Calculated properties

At the r²SCAN+rVV10 level, monoclinic strontium indium arsenide Sr₃In₂As₄ [C2/c] shows a formation energy of -1.04 eV per atom.
At the r²SCAN+rVV10 level, tetragonal bismuth nitride BiN [P4/nmm] shows a formation energy of 0.53 eV per atom.
At the DFT-PBE level, tetragonal Sc-W-Au compound Sc₂W₁₅Au₃ [P4/mmm] shows a formation energy of -0.06 eV per atom.
According to r²SCAN+rVV10, Cs3AgGe4 [Pmmn] has a formation energy of -0.28 eV per atom.
At the DFT-r2SCAN level, rhombohedral niobium indium carbide Nb₂In₇C [R3̄m] shows a formation energy of -0.19 eV per atom.
According to DFT-r2SCAN, rhombohedral zinc chromium fluoride ZnCrF₆ [R3̄] has a formation energy of -2.69 eV per atom.
At the DFT-r2SCAN level, rhombohedral PbSn(BO₃)₂ [R3̄] shows a formation energy of -2.15 eV per atom.
At the r²SCAN+rVV10 level, KBiFe2O5 [Cmc21] shows a formation energy of -1.65 eV per atom.
According to r²SCAN+rVV10, SbAs [R3m] has a formation energy of -0.01 eV per atom.
At the DFT-r2SCAN level, orthorhombic barium nickel oxide Ba₂NiO₃ [Immm] shows a formation energy of -2.25 eV per atom.
At the DFT-PBEsol level, tetragonal Sc-Tc-Al compound Sc₂TcAl [P4/mmm] shows a formation energy of -0.36 eV per atom.
According to DFT-r2SCAN, Ti2Si2O7 [C2/m] has a formation energy of -3.04 eV per atom.
At the r²SCANh level, rhombohedral barium calcium oxide BaCaO₂ [R3̄m] shows a formation energy of -2.89 eV per atom.
At the DFT-r2SCAN level, CsLaNb2O7 [Pmc21] shows a formation energy of -3.11 eV per atom.
According to DFT-HSE06, cubic potassium thallium scandium fluoride KTl₂ScF₆ [Fm3̄m] has a formation energy of -2.98 eV per atom.
According to DFT-PBE, monoclinic Er(OH)₂Cl [P2₁/m] has a formation energy of -2.11 eV per atom.
In the lab, RbN3 (I4/mcm) shows a formation enthalpy of -0.29 kJ/mol. According to rVV10, rhombohedral rubidium nitride RbN₃ [R3̄m] (remark: doubtful: it includes the strain energy of another functional's geometry) has a formation energy of -0.15 eV per atom.
When ZnS (F-43m) is measured, the formation enthalpy is -205.98 kJ/mol (298 K, more stable of two crystalline forms). At the DFT-r2SCAN level, zinc-blende ZnS [F-43m] shows a formation energy of -0.98 eV per atom.
According to DFT-PBE, K3I3F10 [Cmmm] has a formation energy of -1.90 eV per atom.
Experimentally, LuCl3 (C2/m) has a formation enthalpy of -925.9 kJ/mol. According to r²SCAN+D4, rhombohedral lutetium chloride LuCl₃ [R3̄] has a formation energy of -2.62 eV per atom.
Measurements on NbSn0.3333 (alloy, Pm-3n) find a formation enthalpy of -21.59 kJ/mol, or -0.1678 eV/atom (298 K, Knudsen effusion mass spectrometry at high temperature). According to DFT-r2SCAN, A15 Nb3Sn [Pm-3n] (no spin) has a formation energy of -0.23 eV per atom.
According to DFT-r2SCAN, monoclinic Al(OH)F₂ [Cc] has a formation energy of -2.94 eV per atom.
At the DFT-PBE level, orthorhombic rubidium platinum arsenide Rb₂PtAs₂ [Cmmm] shows a formation energy of -0.43 eV per atom.
According to r²SCAN+rVV10, tetragonal magnesium gallium sulfide MgGa₂S₄ [I4̄2m] has a formation energy of -1.06 eV per atom.